Calculations on MgZnO₂ [I4̄2d, #122] with r2SCAN meta-GGA yield a formation energy of -2.28 eV per atom.

With r2SCAN+U, we obtain for NiAcF₆ [C2/m, #12] a formation energy of -3.22 eV per atom.

With DFT (PBEsol), we obtain for zincblende GaN a volume of 11.4 Å³ per atom. Experimentally, GaN (P63mc) has a volume of 11.52 Å³/atom (diffraction).

Calculations on LiCo₂F₆ [P312, #149] with r2SCAN+U yield a largest atomic moment of 3.13 μB, a magnetisation of 0.12 T and a lead of parallel spins over the best other order of -53 meV per magnetic atom.

With r2SCAN, static, by perturbation theory, we obtain for SnHPO₃·H₂O [P1, #1] a powder-averaged static d of 1.71 pm/V and a largest static d for like polarisations of 3.12 pm/V.

Calculations on Cd₂HgSeTe₂ [I4̄m2, #119] with PET-OMAD-S (machine-learned potential) yield a shear modulus (Hill average) of 12.32 GPa, a Young's modulus (Hill average) of 33.76 GPa, an elastic constant C11 of 64.89 GPa, an elastic constant C12 of 26.72 GPa, an elastic constant C13 of 38.70 GPa and an elastic constant C33 of 50.78 GPa.

With DFT (PBEsol), we obtain for Nb3Au [Pm-3n] (on the lattice of Nb3Ga) a mean distance to the nearest neighbour of 2.636 Å and a mean distance from the Au site to its 12 nearest neighbours of 2.863 Å.

Calculations on a Ti(Sc) center (site 1 of 3) in YSc₃O₆ [R3, #146] (substitution level 1/12) with DFT-LDA yield a calculated widest gap near the Fermi level of 3.584 eV and a calculated gap between filled and empty levels of 0.000 eV.